Calculated properties

- NaCl-type AsSc, under 10 GPa: GGA-PBEsol volume 18 Å³/atom; vs observed: AsSc (Fm-3m) at ambient pressure: volume 20.39 Å³/atom (diffraction)
- Li₂SbZn [Fm3̄m]: r²SCAN+rVV10 volume 17 Å³/atom
- CaLi₃O₅Ta [Cm]: r²SCAN volume 11 Å³/atom
- cubic BaCl2 [Fm-3m], at 6 GPa: DFT-LDA volume 27 Å³/atom; vs observed: BaCl2 (Fm-3m) at ambient pressure: volume 32.95 Å³/atom (diffraction)